DFT results

r²SCAN run on Cs2AgPbF6 (Fm-3m) finished: vib. free energy (50 K) = 24 meV per atom, vib. free energy (100 K) = 18 meV per atom, vib. free energy (200 K) = -8 meV per atom, vib. free energy (298 K) = -45 meV per atom, vib. free energy (600 K) = -203 meV per atom, vib. free energy (1000 K) = -471 meV per atom
r²SCAN run on Zr2NiZn3 (P63/mmc) finished: bare plasma frequency ωpl = 3.62 eV, √⟨v_F²⟩ = 3.20 ×10⁵ m/s, ρ0λ product = 13.7 ×10⁻¹⁶ Ω m², plasma frequency along the direction where it is lowest = 2.95 eV, plasma frequency along the direction where it is highest = 3.92 eV, electrical resistivity times electron mean free path (ρ·λ) for transport along the best axis = 11.9 ×10⁻¹⁶ Ω m²
r2SCAN+rVV10 run on rhodium(III) bromide (C2/m), 600 K finished: lattice thermal conductivity = 2.5 W m-1 K-1, lattice thermal conductivity κ_pure of isotopically pure material = 2.5 W m-1 K-1, lattice thermal conductivity at a grain size of 100 nm = 1.9 W m-1 K-1, phonon thermal diffusivity = 1.6 mm²/s, constant-volume heat capacity = 1.58 MJ/(m³ K), mode-heat-capacity-weighted average anharmonic linewidth as a percentage of frequency = 2.0
HSE run on CrNi3As4 (P2/m) finished: calculated Eg = 0.0 eV
r2SCAN+rVV10 shifted to the HSE06 gap run on C13H16AgClN2 (P-1) finished: long-wavelength refractive index = 1.75, high-frequency dielectric constant = 3.05, index of refraction at 589 nm = 1.78, optical birefringence (λ → ∞) = 0.175, double refraction for 589 nm light = 0.194, Abbe value = 28
r2SCAN+rVV10 run on C26H26O8 (P-1) finished: elastic tensor component C11 = 22.4 GPa, elastic tensor component C12 = 10.6 GPa, elastic tensor component C13 = 7.4 GPa, elastic tensor component C22 = 32.5 GPa, elastic tensor component C23 = 6.0 GPa, elastic tensor component C33 = 22.6 GPa
PET-OMat-S (machine-learned potential) run on Zr2TiGa2 (C2/m), Sc_Ti, 1 out of 7 finished: ΔE_sub = 0.1 eV
r²SCAN run on LaCoSi3 (I4mm) finished: bulk modulus B = 120 GPa
r²SCAN run on LaIr2Si (Cmcm) finished: La-site Vzz = -4.96 ×10²¹ V/m², magnitude of the La quadrupole coupling constant = 24.7 MHz, highest La NQR frequency = 5.28 MHz, Si-site Vzz = -2.01 ×10²¹ V/m², asymmetry parameter η of the Si EFG tensor = 0.17
GGA-PBEsol run on FeVO4 (I-4m2) finished: largest single-site spin moment (m_max) = 3.512 μB; vs experiment: FeVO4 (P-1): ordered moment = 4.51 μB (for Fe, the largest of three sites, along the ellipse's major axis, at 2 K, by neutron diffraction)
r²SCAN run on MgTa2Pd9 (I4/mmm) finished: bare plasma frequency ωpl = 3.35 eV, √⟨v_F²⟩ = 5.22 ×10⁵ m/s, ρ0λ product = 23.9 ×10⁻¹⁶ Ω m², plasma frequency along the direction where it is lowest = 2.73 eV, plasma frequency along the direction where it is highest = 3.62 eV, electrical resistivity times electron mean free path (ρ·λ) for transport along the best axis = 20.0 ×10⁻¹⁶ Ω m²
r2SCAN+SOC run on alpha-titanium nitride iodide, conduction electrons (remark: The undoped crystal's own electrons and holes change the coefficient by 10 μV/K or more up to 10¹⁹ per cm³ at 300 K, up to 10²⁰ at 600 K and up to 10²⁰ at 900 K, and the second set's often at heavier doping and lower temperature too. Those values, of which some even have their sign reversed, hang on the gap, and on giving electrons and holes the same relaxation time. r2SCAN usually makes a gap too narrow. HSE06 gives these bands a gap of 0.47 eV) finished: thermoelectric power at 300 K and a carrier density of 1e+18 cm⁻³ = -46 uV/K, thermoelectric power at 300 K and a carrier density of 1e+19 cm⁻³ = -124 uV/K, thermoelectric power at 300 K and a carrier density of 1e+20 cm⁻³ = -59 uV/K
r²SCAN run on B2 MgAu (Pm-3m), (221) surface finished: surface energy γ = 1.0 J/m^2
r²SCAN run on SrZnO2 (Pna21) (remark: has imaginary modes) finished: most negative vibrational frequency of the lattice = -23 cm⁻¹, maximum phonon frequency = 587 cm⁻¹, highest zone-centre LO frequency = 587 cm⁻¹
r²SCAN run on YSiBO5 (P3121) finished: calculated smallest direct gap = 5.63 eV
r²SCAN run on Ti2Co4Ga3 (P-3m1) finished: occupation n_4p per Ga atom = 2.6, centroid of the occupied Ga 4p PDOS (EF = 0) = -4.06 eV